compound & symmetry & case & functional & result & measured \\
\hline
monoclinic LiNiF$_{4}$ & #5 & - & r2SCAN+U & volume 10.4 A^3/atom & - \\
TlGeCl2F & P21/m & - & r2SCAN & electron DOS mass 0.85 m₀; lightest principal electron mass 0.34 m₀; maximum directional electron effective mass 2.00 m₀; interband spacing to the next-higher band at the electron band edge 1.08 eV; hole density-of-states effective mass 4.04 m₀; lowest hole effective mass in any crystal direction 1.29 m₀ & - \\
AuCu I & - & - & PBE & volume 14.9 A^3/atom & volume = 14.39 Å³/atom (diffraction) \\
monoclinic MnPtF$_{8}$ & #5 & - & r2SCAN+U & mass per unit volume 5.51 g/cm^3; decomposition energy (negative if stable) -19 meV atom⁻¹ & - \\
rhombohedral MgV$_{6}$O$_{7}$ & #160 & - & r2SCAN+U & site magnetic moment (max.) 2.14 Bohr magnetons; net magnetization 0.00 T; energy of the lowest non-ferromagnetic order relative to the ferromagnetic state -403 meV per magnetic atom & - \\
δ-magnesium tetrahydridoborate & - & - & r2SCAN+rVV10 & mass per unit volume 0.97 g/cm^3; decomposition energy (negative if stable) 25 meV atom⁻¹; energy of cohesion 3.23 eV atom⁻¹ & density = 0.987 g/cm³ (δ) \\
orthorhombic AgZn$_{2}$InS$_{4}$ & #31 & temperature: 300 & r2SCAN & r2SCAN Boltzmann-transport lattice thermal conductivity κ$_{l}$ along the best-conducting direction at 300 K 4.31 W/(m K); κ$_{L}$ (avg., isotopically pure, 300 K, r2SCAN-BTE) 3.98 W/(m K); four-phonon scattering rate of heat-carrying phonons normalized to their total rate at 300 K (Boltzmann equation, r2SCAN functional) 24 %; phonon mean free path at 50% cumulative lattice thermal conductivity at 300 K (BTE, r2SCAN) 127.9 nm & - \\
orthorhombic KTaN$_{2}$ & #33 & temperature: 300, bands: hse06, carriers: holes, doping: 19 & perturbation theory (r2SCAN) & optical dielectric constant (AMSET input) 5.1 & - \\
hexagonal CaPtP & #187 & - & PBEsol & Allen–Dynes logarithmic average frequency 14.7 meV; London penetration depth λ$_{L}$ in the clean limit 46 nm; clean-limit coherence length 281 nm; superconducting gap variation over the Fermi surface 28 %; λ$_{ep}$⟨(ħω)²⟩ 227 meV² & - \\
orthorhombic Zr$_{2}$BeB$_{3}$ & #25 & - & r2SCAN & volume 11.0 A^3/atom & - \\
trigonal Bi$_{2}$HgSn$_{2}$F$_{4}$ & #164 & - & r2SCAN & volume 23.3 A^3/atom & - \\
cubic Sr$_{2}$PdAs & #225 & - & r2SCAN & magnetic moment per atom 0.00 Bohr magnetons per atom & - \\